1. tetragonal Ba2LuSi2O2S4F3 (space group P4/mmm, #123): an estimate of Ce³⁺'s light (PBEsol ΔSCF and a learned potential's force constants) estimated Stokes shift for trivalent cerium 0.22 eV, estimated spectral width of each of the two luminescence bands of trivalent cerium at 300 K 189 meV
2. tetragonal Cs4Ca3I10 (space group I4/mmm, #139): an estimate of Ce³⁺'s light (r2SCAN+U ΔSCF and a learned potential's force constants) estimated Stokes shift for trivalent cerium 0.11 eV, estimated spectral width of each of the two luminescence bands of trivalent cerium at 300 K 128 meV